DFT results

| crystal | symmetry | case | lab value | theory | remark | highest optical phonon frequency at Γ [cm⁻¹] |
|---|---|---|---|---|---|---|
| In₃BN₂P₂ | P4̄m2 | (001) biaxial strain, ε_∥ = +1.5%, ε_⊥ = 0 | - | DFT (PBEsol) | without LO-TO splitting | 618 |
| WRu₄ | I4/m | - | - | DFT (PBEsol) | without LO-TO splitting | 211 |
| NaAgAl₂S₄ | I4̄ | (001) biaxial strain, ε = -1% | - | CHGNet 0.3.0 (machine-learned potential) | without LO-TO splitting | 357 |
| BaVWO₆ | C2 | - | - | r2SCAN+U | has imaginary modes; without LO-TO splitting | 805 |
| CaMgAgY | F4̄3m | uniaxial strain ∥ [110]: +1.2% | - | PET-OMat-S (machine-learned potential) | without LO-TO splitting | 218 |
| Sc₃PtNi₂ | P4/mmm | - | - | DFT (PBEsol) | without LO-TO splitting | 266 |
| Zr₃SiS | Cmcm | - | - | MACE-MPA-0 (machine-learned potential) | without LO-TO splitting | 399 |
| Sc₃CoAl₃Ga₂ | P6̄2m | - | - | DFT (PBEsol) | without LO-TO splitting | 380 |
| Ca₂Cu₄Te₃Se | Cm | - | - | hybrid DFT (HSE06) | without LO-TO splitting | 203 |
| La₃YO | Pm3̄m | external pressure of 1.5 GPa | - | DFT (r2SCAN) | without LO-TO splitting | 282 |
| Ag2AlBS4 | I-4 | -0.75% biaxial strain in the (001) plane | - | DFT (r2SCAN) | without LO-TO splitting | 605 |
| NiAl2 | Fm-3m | - | - | DFT-LDA | without LO-TO splitting | 312 |
| BaNdFe₂O₅ | P4/mmm | - | - | r2SCAN+U | has imaginary modes; without LO-TO splitting | 500 |
| Co₂Pt₂Cu₃ | C2/m | - | - | MACE-MPA-0 (machine-learned potential) | without LO-TO splitting | 224 |
| B20 NiSi | - | - | NiSi (Pnma): highest zone-centre phonon = 398 cm⁻¹ (film, Raman scattering at room temperature) | DFT (PBEsol) | without LO-TO splitting | 383 |
| Mg3Zn3S2Se4 | Cm | +2% uniaxial strain along [010], other dimensions held | - | MACE-MPA-0 (machine-learned potential) | without LO-TO splitting | 314 |